Laboratory data

Experiments find that C6H11O2N (P21/c, 80 atoms per cell, 293 K, diffraction) has a cell volume of 668.1 Å³.

Experiments find that Zn3TeO6 (C2/c, Z = 12, 293 K, diffraction) has a cell volume of 1359 Å³.

Experiment gives ZnO (rocksalt, Fm-3m, Z = 4, powder, 298 K, quenched to 1 bar, X-ray diffraction) a cell volume of 78.13 Å³.

Experiment gives BaCdBi2 (SrZnBi2 type, I4/mmm, Z = 4, single crystal, X-ray diffraction) a cell volume of 536.5 Å³.

Experiments find that Th (α, fcc, Fm-3m, 4 atoms per cell, 298 K) has a cell volume of 131.6 Å³.

Experiment gives SrPt2Sb2 (CaBe2Ge2 type, P4/nmm, Z = 2) a cell volume of 223.8 Å³.

Experiment gives BH12C6NO6 (C2221, 104 atoms per cell, 293 K, diffraction) a cell volume of 953.5 Å³.

Experiments find that HoMg (Pm-3m, Z = 1, diffraction) has a cell volume of 53.58 Å³.

Experiment gives SmAl20Cr2 (Fd-3m, 184 atoms per cell, 293 K, diffraction) a cell volume of 3039 Å³.

Experiment gives BaB2O4 (R3c, hexagonal axes, Z = 18, 298 K, diffraction) a cell volume of 1747 Å³.

Experiment gives La2Ni7 (P63/mmc, 36 atoms per cell, 295 K, powder X-ray diffraction) a cell volume of 546.6 Å³.

Experiment gives Tb2CuB8O16 (P21/c, Z = 2, diffraction) a cell volume of 532.8 Å³.

Experiment gives MnP3H13C3NO6 (R-3, hexagonal axes, 324 atoms per cell, 300 K, diffraction) a cell volume of 3485 Å³.

Experiments find that P2O5 (Fdd2, 56 atoms per cell, diffraction) has a cell volume of 697 Å³.

Experiments find that Fe2SiSe4 (olivine-type orthorhombic, Pnma, Z = 4, Pnma setting, powder XRD) has a cell volume of 602.4 Å³.

Experiments find that TmNi4In (MgCu4Sn type, F-43m, Z = 4) has a cell volume of 342 Å³.